{"formula": "Nb2TaMo intermetallic", "sg": "Fm-3m, no. 225", "xc": "optB88-vdW", "density of states within about 0.2 eV of the Fermi level [states/eV per atom]": 1.102, "mean Fermi velocity [10⁵ m/s]": 5.786}
{"formula": "wurtzite GaN", "case": "N interstitial adjacent to C substituting for Ga (N(i)–C(Ga))", "xc": "HSE06", "transition level above valence band (+3/+2) [eV]": 0.56, "transition level below conduction band (+3/+2) [eV]": 2.64, "transition level above valence band (+2/+1) [eV]": 1.18, "transition level below conduction band (+2/+1) [eV]": 2.02, "transition level above valence band (+1/0) [eV]": 1.27, "transition level below conduction band (+1/0) [eV]": 1.93}
{"formula": "SrNi(PO4)2", "sg": "C2/m, no. 12", "xc": "r2SCAN with spin–orbit coupling", "valence spin splitting [meV]": 0.00, "valence spin splitting coefficient α [eV Å]": 0.00, "conduction spin splitting [meV]": 0.00, "conduction spin splitting coefficient α [eV Å]": 0.00}
{"formula": "Ca2RhPd intermetallic", "sg": "P4/mmm, no. 123", "xc": "r2SCAN", "remark": "metallic, and in good metals electrons carry most of the heat", "bulk over shear modulus": 2.78, "longitudinal sound speed [km/s]": 4.17, "transverse sound speed [km/s]": 2.06, "mean sound speed [km/s]": 2.31, "Debye temperature [K]": 252, "minimum lattice thermal conductivity [W/(m K)]": 0.62}
{"formula": "ZnRh2O4 spinel", "xc": "GW (G₀W₀@r2SCAN)", "calculated least direct gap [eV]": 2.33, "quasiparticle weight at valence top": 0.72, "quasiparticle weight at conduction bottom": 0.76, "calculated band gap with spin-orbit coupling [eV]": 2.34, "calculated least direct gap with spin-orbit coupling [eV]": 2.34, "lab value": "band gap = 2.1 eV (normal spinel, approximate value, ligand-field gap), band gap = 2.2 eV (spinel, approximate value)"}
{"formula": "lanthanum manganese cobalt carbide (LaMnCoC2)", "sg": "I-4m2, no. 119", "xc": "r2SCAN with spin–orbit coupling", "orbital moments (spins along c, Co) [μB]": 0.006, "orbital moments (spins along a, Co) [μB]": -0.001}
{"formula": "Mn6OF11", "sg": "Amm2, no. 38", "xc": "r2SCAN+U", "site moments (O) [μB]": -0.15}
{"formula": "AlB2-type YSi2(11-20)/hexagonal MoTe2(0001) stack", "xc": "r2SCAN+rVV10 with HSE06 band edges", "remark": "this method failed a lab check: a barrier's change between two metals on one substrate", "electron barrier [eV]": 0.21, "hole barrier [eV]": 1.00}
{"formula": "V8O19Br", "sg": "Cm", "xc": "PBEsol", "largest spin moment on one atom [μB]": 0.207}
{"formula": "magnesium hafnium molybdenum oxide (MgHfMoO6)", "sg": "P42nm, no. 102", "xc": "r2SCAN", "bulk over shear modulus": 1.99, "longitudinal sound speed [km/s]": 6.81, "transverse sound speed [km/s]": 3.74, "mean sound speed [km/s]": 4.16, "Debye temperature [K]": 550, "minimum lattice thermal conductivity [W/(m K)]": 1.6}
{"formula": "Ti2Co2Sn intermetallic", "sg": "R-3m, no. 166", "xc": "r2SCAN", "states at Fermi level with spin-orbit coupling [per eV per atom]": 0.61}
{"formula": "defect chalcopyrite CdIn2Te4", "sg": "I-4, no. 82", "xc": "revPBE", "lattice constant a [Å]": 6.524, "lattice constant c [Å]": 12.865, "lab value": "a = 6.19 Å"}
{"formula": "CuAl(001)/cubic TaN(100)", "xc": "r2SCAN+rVV10", "work of separation [J/m²]": 1.95, "shortest distance across [Å]": 2.00, "contact potential [eV]": 0.984}
{"formula": "Ti5CuZn4 intermetallic", "sg": "Pmma, no. 51", "xc": "r2SCAN", "mean Bader charge (Ti) [e]": 1.02, "mean Bader charge (Cu) [e]": -1.16, "mean Bader charge (Zn) [e]": -0.98}
{"formula": "MgPSe3/InSe van der Waals heterostructure", "xc": "r2SCAN+rVV10 with HSE06 band edges", "remark": "this method failed a lab check: barrier for holes", "hole barrier from the lower sheet into the upper [eV]": 0.143}
{"formula": "BaAu2Zn6 intermetallic", "sg": "P4/mmm, no. 123", "xc": "r2SCAN", "unscreened plasma energy of free electrons [eV]": 6.48, "least unscreened plasma energy over polarisations [eV]": 4.78, "lowest plasmon [eV]": 10.04, "plasmonic quality −ε1/ε2 at 633 nm": 0.88, "sunlight absorbed by an opaque piece [%]": 24, "daylight through a 10 nm film [%]": 18}
{"formula": "Sc2SbTe", "sg": "R-3m, no. 166", "xc": "HSE06", "remark": "without LO-TO splitting", "top optical phonon [cm⁻¹]": 222}
{"formula": "Y5ON4", "sg": "Immm, no. 71", "xc": "r2SCAN", "reflectance (450 nm) [%]": 19, "reflectance (550 nm) [%]": 9, "reflectance (633 nm) [%]": 2, "reflectance (650 nm) [%]": 2}
{"formula": "hafnium titanium oxide (HfTiO4)", "sg": "P1, no. 1", "xc": "r2SCAN", "hole mass (at 30° from b) [m_e]": 3.2, "hole mass (at 30° from a) [m_e]": 3.5, "hole mass (at 3° from the normal to the ab plane) [m_e]": 16}
{"formula": "lanthanum tantalum oxide (LaTaO4)", "sg": "C2/c, no. 15", "xc": "HSEsol", "volume [Å³ per atom]": 13.4, "lab value": "LaTaO4 (Cmc21): volume = 13.63 Å³/atom (diffraction)"}
{"formula": "potassium manganese chloride (K4MnCl6)", "sg": "Im-3m, no. 229", "xc": "r2SCAN+rVV10", "largest spin moment on one atom [μB]": 4.567}
{"formula": "lanthanum osmium boride (LaOs2B2)", "sg": "Fddd, no. 70", "xc": "r2SCAN", "absorption of a small sphere in water (400 to 700 nm) [μm²/μm³]": 12, "absorption of a small sphere in water (700 to 1350 nm) [μm²/μm³]": 4.5}
{"formula": "MnCo2 intermetallic", "sg": "P-3m1, no. 164", "xc": "r2SCAN", "permittivity at 633 nm (ε1)": -4.4, "permittivity at 633 nm (ε2)": 17}
{"formula": "Zr9Ta4Pt", "sg": "P63/mmc", "xc": "r2SCAN", "plasma frequency [eV]": 1.80, "rms Fermi velocity [×10⁵ m/s]": 1.51, "resistivity times mean free path [×10⁻¹⁶ Ω m²]": 25.7, "lowest plasma frequency [eV]": 1.52, "highest plasma frequency [eV]": 2.25, "resistivity times mean free path along best axis [×10⁻¹⁶ Ω m²]": 17.7}
{"formula": "glassy GeSe (atomic ratio Ge:Se = 8:92)", "xc": "r2SCAN with HSE06's shift", "remark": "a learned potential made the glass", "refractive index at 1550 nm": 2.578}
{"formula": "ZrSCl3", "sg": "P2/c", "xc": "r2SCAN+rVV10", "mean Bader basin volume (Zr) [Å³]": 12.2, "mean Bader basin volume (S) [Å³]": 26.6, "mean Bader basin volume (Cl) [Å³]": 30.0}
{"formula": "BaSi4O9", "sg": "P321", "case": "interstitial H, in the growth that favours it most", "xc": "r2SCAN with HSE06 band edges", "formation energy with Fermi level in mid gap [eV]": 1.66}
{"formula": "In4Sb3P", "sg": "Pmm2", "xc": "r2SCAN+rVV10", "states at Fermi level with spin-orbit coupling [per eV per atom]": 0.001}
{"formula": "lanthanum rhodium platinum silicide (La2RhPt3Si4)", "sg": "C222, no. 21", "case": "Sc substituting for La (ScLa), sublattice concentration 1/6", "xc": "MACE-MPA-0 (machine-learned potential)", "substitution energy [eV]": 0.86}
{"formula": "CrSeS", "sg": "P-3m1, no. 164", "xc": "r2SCAN+rVV10", "gap slope with pressure [meV/GPa]": -85.0, "calculated gap slope with log volume [eV]": 2.58, "calculated least direct gap slope with log volume [eV]": 0.29, "log moment slope with log volume": 0.68, "hydrostatic bulk modulus [GPa]": 30.3}
{"formula": "Cs4NaHf3H2F19", "sg": "P21/m, no. 11", "xc": "r2SCAN", "electrons per atom (filled shells, Cs 5p)": 6.0, "band centre from the valence band top (filled shells, Cs 5p) [eV]": -4.09, "electrons per atom (filled shells, Hf 5d)": 1.4, "band centre from the valence band top (filled shells, Hf 5d) [eV]": -2.53, "electrons per atom (filled shells, H 1s)": 0.3, "band centre from the valence band top (filled shells, H 1s) [eV]": -5.61}
{"formula": "indium telluride (In3Te4)", "sg": "R-3m, no. 166", "xc": "r2SCAN+rVV10", "mean Bader basin volume (In) [Å³]": 21.1, "mean Bader basin volume (Te) [Å³]": 38.4}